DFT results

r²SCAN+U predicts that SrLaCuGaO5 (space group Cm, no. 8) has an energy above the convex hull of 9 meV per atom and a ρ of 5.97 g cm⁻³.
r²SCAN+rVV10 gives RbDy2CuSe4 (space group Cmcm) an energy spacing of the two uppermost valence bands of 0.07 eV.
r²SCAN gives Fe2RhGe (space group F-43m, no. 216) an ε1 at 633 nm of -8.6 and an imaginary dielectric function ε2(633 nm) of 25.
r²SCAN+U gives Tl2NpO4 (space group I4/mmm, no. 139) an absolute value of the spin moment μS at the Np site (SOC included) of 0.87 Bohr magnetons.
r²SCAN predicts that WOF4 (space group I4, no. 79) has a refractive index for light polarized perpendicular to the c axis of 1.567 and a refractive index for light polarized along the c axis of 1.763.
r²SCAN with HSE06 band edges gives Cr on Mo's site in ErMoO4Cl (space group C2/m) (in the growth that favours it most) (remark: further charges may be stable) an E_form at the VBM (q = 0) of 1.64 eV, an E_form at the VBM (q = -1) of 4.10 eV and an E_form at the VBM (q = -2) of 7.36 eV.
HSE gives V3TeI4Cl3 (space group Cm) a calculated direct gap Eg^dir of 1.25 eV.
r²SCAN predicts that YPt3Si (space group P4mm, no. 99) has an absorption cross section per unit volume of a small sphere in water from 400 to 700 nm of 17 μm²/μm³ and an absorption cross section per unit volume of a small sphere in water from 700 to 1350 nm of 4.1 μm²/μm³.
r²SCAN0 predicts that Ba3Mg2As4 (space group C2/m, no. 12) (at 4.5 GPa) has a calculated band-gap energy of 0.31 eV.
r²SCAN gives Zr3Fe4Si4 (space group Immm, no. 71) a magnetic moment of 0.00 μB/atom.
r²SCAN and r²SCAN+rVV10 gives Al2Se2S (space group Imm2, no. 44) a highest linear electro-optical (Pockels) coefficient of 2.40 pm/V, a largest EO figure of merit n³r of 27.6 pm/V and a largest n³r divided by the dielectric constant along the field of 3.04 pm/V.
r²SCAN gives Mg3Au2Ga (space group P4/mmm) a mean Bader basin volume V_Bader of Mg of 5.9 Å3, a mean Bader basin volume V_Bader of Au of 30.3 Å3 and a mean Bader basin volume V_Bader of Ga of 28.9 Å3.
r²SCAN+rVV10 predicts that C2H16N4O18P2U2 (space group P-1, no. 2) has an electron occupation of the 2p subshell per oxygen atom of 4.6 and a barycentre of the filled part of the O 2p band referenced to the valence band edge Ev of -2.41 eV.
PBEsol+DMFT gives YTiPt6 (space group P4/mmm, no. 123) (+3.38% shear strain between [110] and [001]) a largest lasting magnetic moment of any d shell in the paramagnetic regime of 0.000 Bohr magnetons, a maximum short-time (τ = 0) d-shell moment of 1.557 Bohr magnetons and a quasiparticle mass renormalization of 1.006.
PET-OMAD-S (machine-learned potential) predicts that TiIrRhIn (space group I-4m2, no. 119) (+1% biaxial strain in the (001) plane) has a lowest zone-center optical phonon frequency (negative if imaginary) of 136.2 cm⁻¹.
r²SCAN+rVV10 gives Rb2NaUTe4 (space group P2/m) a calculated direct gap Eg^dir of 0.57 eV and a calculated energy gap including spin-orbit interaction of 0.37 eV.
r²SCAN+U+rVV10 predicts that KCdCrCl6 (space group P-31c) has a main component Vzz of the EFG tensor at K of -0.88 ×10²¹ V/m², a (Vxx − Vyy)/Vzz at the K site of 0.00, a magnitude of e²qQ/h at the K site of 1.28 MHz, a highest zero-field quadrupole resonance frequency of the K nuclei of 0.642 MHz, a main component Vzz of the EFG tensor at Cd of 2.50 ×10²¹ V/m² and a (Vxx − Vyy)/Vzz at the Cd site of 0.00.
GGA-PBEsol predicts that MgZn2O3 (space group I-4m2, no. 119) (at 8 GPa) has a lowest zone-center optical phonon frequency (negative if imaginary) of 112.6 cm⁻¹, a lattice thermal conductivity at 300 K, averaged over x, y and z of 29.66 W m-1 K-1, a lattice thermal conductivity κ⊥ (normal to c) at 300 K of 33.02 W m-1 K-1 and an isotopically pure lattice thermal conductivity κ_pure at 300 K, averaged over x, y and z of 32.14 W m-1 K-1.
r²SCAN+U predicts that Sr7Mn4O13 (space group P21/c, no. 14) has a calculated band-gap energy of 2.45 eV.
r²SCAN+rVV10 predicts that ZrSi2(010) (Cmcm)/CdSe(11-20) (P63mc) has a d_min (film–substrate) of 2.80 Å.
When CaMnP2O7 (P-1) is measured, the volume is 11.81 Å³/atom (diffraction). r²SCAN+U predicts that CaMnP2O7 (space group P21/c, no. 14) has an atomic volume of 12.4 A^3/atom.
r²SCAN gives the (101) surface of La2ZrO5 (space group Pnma) a γ_surf of 0.96 J m⁻².
r²SCAN gives a (100) slab of Cu2ZnSiTe2Se2 (space group C2, no. 5) (a half-occupied layer of Cu termination above Te, from the bulk band edges) a surface electron affinity (EA) of 3.83 eV.
r²SCAN gives K2Li2TiTe4 (space group C222) an atomic volume of 33.4 A^3/atom.
r²SCAN gives NaPtTeO6 (space group P-31c, no. 163) a N(EF) including spin-orbit coupling of 0.53 per eV per atom.
r²SCAN predicts that TlCuNpS3 (space group Cmcm, no. 63) has a NV (300 K) of 2.2e+20 per cm³, an energy separation to the next valence band of the same spin of 0.00 eV and an energy distance to the opposite-spin VBM of 0.12 eV.
HSE06 + spin-orbit coupling predicts that conduction-band electrons in Rh2WO6 (space group P42/mnm, no. 136) has a (PF/τ)_max (300 K, abs(S) ≥ 100 μV/K) of 3.3 ×10¹⁰ W/(m K² s).
In experiments on unstrained MnAlGe (P4/nmm), the ordered moment is 1.4 μB (powder, for Mn, neutron diffraction). GGA-PBEsol predicts that Cu2Sb-type MnAlGe (space group P4/nmm, no. 129) (-0.75% biaxial strain in the (001) plane) has an electronic DOS in a window of about ±0.2 eV centered on the Fermi energy of 0.554 states/eV per atom, a near-EF spin polarization of -40.39 %, a largest on-site spin moment of 1.828 Bohr magnetons, an energy relative to the unstrained structure of 1.343 meV per atom and a mean biaxial stress (tension positive) of -2.077 GPa.
r²SCAN gives Y2HfPt4Ga3 (space group P-4m2) an absorption cross section per unit volume of a small sphere in water from 400 to 700 nm of 20 μm²/μm³ and an absorption cross section per unit volume of a small sphere in water from 700 to 1350 nm of 6.6 μm²/μm³.
r²SCAN predicts that CaMg4Zn2 (space group Cmmm, no. 65) has an unscreened plasma frequency of 6.58 eV, a root mean square (RMS) electron velocity on the Fermi surface of 9.17 ×10⁵ m/s, an electrical resistivity times electron MFP of 10.8 ×10⁻¹⁶ Ω m², an ωp,min of 6.05 eV, a highest plasma frequency ωp in any direction of 6.98 eV and an electrical resistivity times electron mean free path (ρ·λ) for transport along the best axis of 10.0 ×10⁻¹⁶ Ω m².
r²SCAN+rVV10 gives Al0.64Y0.18Si0.11Ti0.07Ox glass (remark: a learned potential made the glass) a mass density of 3.586 g cm⁻³, an elastic modulus (E) of 126.908 GPa, a cation coordination number (mean) of 4.919, a mean nearest-neighbour bond distance of 1.922 Å and a formation energy per atom (E_form) of -3.329 eV per atom.
r²SCAN gives V2CrCo (space group P4/mmm, no. 123) a density of electronic states at εF of 0.77 per eV per atom.